Calculations on orthorhombic LaInGe (lanthanum indium germanide) in Cmcm, orthorhombic with r²SCAN yield an average imaginary part of the interband relative permittivity (800–2500 nm) of 22.

With r²SCAN, we obtain for YAg4 in I4/m (remark: metallic, and in good metals electrons carry most of the heat) a Pugh's ratio B/G of 3.31, a longitudinal sound velocity v_L of 3.76 km s⁻¹, a speed of sound (transverse waves) of 1.74 km s⁻¹, an average speed of sound of 1.96 km s⁻¹, a Debye temperature (Θ_D) of 218 K and a minimum lattice contribution to the thermal conductivity of 0.56 W m⁻¹ K⁻¹.

With HSE06 + spin-orbit coupling, we obtain for electrons in Zn2(PO4)(OH) in P-1 a thermoelectric power (TEP) at room temperature with doping of 1e+18 per cubic centimetre of -385 uV/K, a thermoelectric power (TEP) at room temperature with doping of 1e+19 per cubic centimetre of -196 uV/K and a thermoelectric power (TEP) at room temperature with doping of 1e+20 per cubic centimetre of -60 uV/K.

With HSE12s, we obtain for trigonal In2O (indium oxide) in P-3m1, trigonal a mean density of states in a window of roughly ±0.2 eV centred on E_F of 0.152 states/eV per atom and a mean Fermi speed of 8.688 10⁵ m/s.

With r²SCAN, we obtain for VFe2B4 in Immm a G-modulus of 202 GPa, a Young's modulus (Y) of 474 GPa, a Poisson's ratio ν of 0.18, a mass per unit volume of 6.13 g/cm^3, a bulk modulus under hydrostatic loading of 241 GPa and an A_U of 0.08.

Calculations on tetragonal Co3PdCu4Be2 intermetallic in P4/mmm, tetragonal with r²SCAN yield a net magnetic moment μ of 0.00 μB/atom.

Calculations on orthorhombic HgBrCl in Pnma, orthorhombic with r²SCAN+rVV10 yield an E_form of -0.68 eV/atom.

With r²SCAN, we obtain for ScMg2Cu in I4/mmm an average energy of a set of vacancies of 1.25 eV.

With TPSSh, we obtain for MgGeTe2 in P4/mmm a cell volume per atom of 26.1 A^3/atom.

Calculations on tetragonal LuCr2Si2 (lutetium chromium silicide) in I4/mmm, tetragonal with r²SCAN yield a N_5d(E_F) of Lu in states/(eV·Lu atom) of 0.40, a N_4f(E_F) of Lu in states/(eV·Lu atom) of 0.003, a N_3d(E_F) of Cr in states/(eV·Cr atom) of 0.59 and a N_3p(E_F) of Si in states/(eV·Si atom) of 0.18.

Calculations on tetragonal ZrPd4Zn2In intermetallic in P4/mmm, tetragonal with r²SCAN yield an interband part of Im ε(ω) at a photon energy of 3 eV of 16 and an interband part of Im ε(ω) at a photon energy of 5 eV of 7.6.

With r²SCAN+U+rVV10, we obtain for TiCO3 in P-1 a mass per unit volume of 3.05 g/cm^3 and an energy relative to competing phases of 90 meV per atom.

With HSE, we obtain for trigonal SrSnVF6 (strontium tin vanadium fluoride) in P-31c, trigonal a size of the largest magnetic moment inside any vanadium atomic sphere of 2.29 μB.

Calculations on cubic LiSc2Cu intermetallic in F-43m, cubic with r²SCAN yield a ⟨ε_2^inter⟩ (λ = 800–2500 nm) of 51.7, an average 700–1350 nm optical absorption per particle volume for a small spherical nanoparticle in water of 3.5 μm² per μm³ and an average 400–700 nm optical absorption per particle volume for a small spherical nanoparticle in water of 21.4 μm² per μm³.

With HSE06+D3, we obtain for CdN3 in P21/c a shortest Cd–neighbor distance in the first coordination shell of 2.342 Å and a maximum distance from Cd to its first-shell neighbors of 3.167 Å.

Calculations on the (110) face of orthorhombic YIrGe (yttrium iridium germanide) in Pnma, orthorhombic (3.6 Å thick film) with GGA-PBEsol yield a specific surface energy of 1.82 J m⁻².

With r²SCAN, we obtain for orthorhombic NaLi2PO4 in Pmn21, orthorhombic a cell volume per atom of 10.4 A^3/atom. In the lab, NaLi2PO4 (Pnma) shows a volume of 10.57 Å³/atom (diffraction).

Calculations on orthorhombic LaYbO3 (lanthanum ytterbium oxide) in Pnma, orthorhombic (temp. 300 K) with r²SCAN yield an upper cut-off frequency enclosing 50% of the integrated spectral thermal conductivity κ(ω) of 45 cm-1 and an upper cut-off frequency enclosing 90% of the integrated spectral thermal conductivity κ(ω) of 163 cm-1.

With r²SCAN, we obtain for hexagonal Ti3W2Si3O in P63/mcm, hexagonal a net magnetic moment μ of 0.00 μB/atom.

Calculations on the (11-20) face of hexagonal Co4PdNi intermetallic in P-6m2, hexagonal (5.1 Å thick film) with EAM (force field) yield a specific surface energy of 2.03 J m⁻².

Calculations on the (10-10) surface of YFe3Si2 in P6/mmm with r²SCAN yield a specific surface energy of 1.99 J m⁻².

Calculations on orthorhombic Li3NbS2Se2 in Cmm2, orthorhombic with GGA-PBEsol yield a calculated minimum direct band gap of 2.744 eV.

Calculations on trigonal Al2BP3 in P3m1, trigonal (under biaxial strain of -1% in the (0001) plane) with vdW-DF-cx yield a ΔE vs. the undeformed cell of 2.205 meV per atom and an average of the two in-plane principal stresses (tension taken as positive) of -2.001 GPa.

With HSE06 + spin-orbit coupling, we obtain for monoclinic Cd2Zn2TeSe3 in C2, monoclinic an undoped Seebeck coefficient at 900 K of -636 uV/K.